Computed values

compound, space group, case, functional, remark, result, experiment
rhombohedral AlZnCu₂Sc₄, #166, -, r2SCAN, "metallic, and in good metals electrons carry most of the heat", ratio of bulk modulus to shear modulus 2.07; speed of longitudinal sound waves 5.61 km s⁻¹; shear wave velocity 3.04 km s⁻¹; mean sound speed 3.39 km s⁻¹; Debye temp. 385 K; minimum lattice thermal conductivity 0.95 W/(m·K), -
monoclinic Mn₈TaZr₃, #8, -, r2SCAN, -, shear modulus 83.2 GPa; Young's modulus E 187 GPa; Poisson ratio (ν) 0.12; crystallographic density D_x 7.75 g/cm^3; bulk modulus of elasticity 82.4 GPa; universal elastic anisotropy index 0.07, -
Cs5AuAsP, R3m, -, PBEsol, -, direction-averaged hole mass m_h (harmonic mean) 0.620 m_0; modulus of rigidity (Hill average) 6.91 GPa; polycrystalline Young's modulus (Hill) 18.36 GPa; maximum phonon frequency at Γ (simulation cell) 294.6 cm^-1; alloy formation enthalpy from the R3̄m parent compounds Cs₅AuAs₂ and Cs₅AuP₂ -0.475 meV atom⁻¹; ν_H 0.329, -
tetragonal InMg₁₄Sc, #123, -, r2SCAN, -, volume 23 Å³/atom, -
monoclinic C₅H₄N₂O₂, #11, -3% uniaxial strain along [010], HSE06+D3, doubtful, CBM effective mass 2.74 m_0, -
P3̄1c Ti₃O(101̄1) deposited on Pm3̄m RuAl(110), -, -, r²SCAN+rVV10, -, ideal work of separation (W_sep) 4.35 J/m2; minimum interfacial distance 2.13 Å; contact potential difference -1.33 eV, -
cubic VLi₃Te₄, #215, -, HSE06, -, frequency of the lowest Γ-point optical mode (negative values denote imaginary frequencies) 29.66 cm^-1, -
tetragonal AlZn₂CuS₄, #121, sulfur vacancy defect, HSE06, -, transition level ε(0/2+) measured from the VBM 0.93 eV; transition level ε(0/2+) measured down from the CBM 2.15 eV; transition level ε(-/0) measured from the VBM 2.45 eV; transition level ε(-/0) measured down from the CBM 0.63 eV; transition level ε(2-/-) measured from the VBM 2.96 eV; transition level ε(2-/-) measured down from the CBM 0.12 eV, -
Im3̄m V(110) deposited on F4̄3m ZnTe(110), -, -, r²SCAN+rVV10, -, minimum interfacial distance 2.51 Å; interface dipole 0.839 eV, -
tetragonal Ti₃Gd₂Na₂O₁₀, #139, -, r2SCAN, -, CBM effective mass 0.71 m_0, -
orthorhombic MgB₂C₂, #58, at 300 K, r2SCAN, -, third-order anharmonic force in classically sampled thermal configurations as a percent of the harmonic force 10; four-phonon share of heat-carrying phonon scattering in per cent 4; 100 × κ_C/(κ_P + κ_C) 1, -
C8H3Cl2CuNO4, P21/c, -, r²SCAN+rVV10, -, n(N 2p) per atom summed over filled states 3.7; occupied N 2p band center relative to the valence band maximum -3.97 eV; n(H 1s) per atom summed over filled states 0.6; occupied H 1s band center relative to the valence band maximum -5.46 eV; n(Cl 3p) per atom summed over filled states 5.0; occupied Cl 3p band center relative to the valence band maximum -3.41 eV, -
Ho3Fe2Ge4, C2/m, -, r2SCAN, -, formation energy from the elements -0.7 eV/atom, -
2H-BaMnO3, P63/mmc, -, r2SCAN, -, volume 14 Å³/atom, volume = 13.54 Å³/atom (diffraction)
CrVO4-type indium(III) phosphate, -, -, r2SCAN, -, calculated band gap 3.3 eV, band gap = 3.8 eV
tetragonal Ga₂SeO₆, #136, -, r2SCAN, -, shear modulus 113 GPa; Young's modulus E 290 GPa; Poisson ratio (ν) 0.28; crystallographic density D_x 6.03 g/cm^3; bulk modulus of elasticity 211 GPa; universal elastic anisotropy index 1.1, -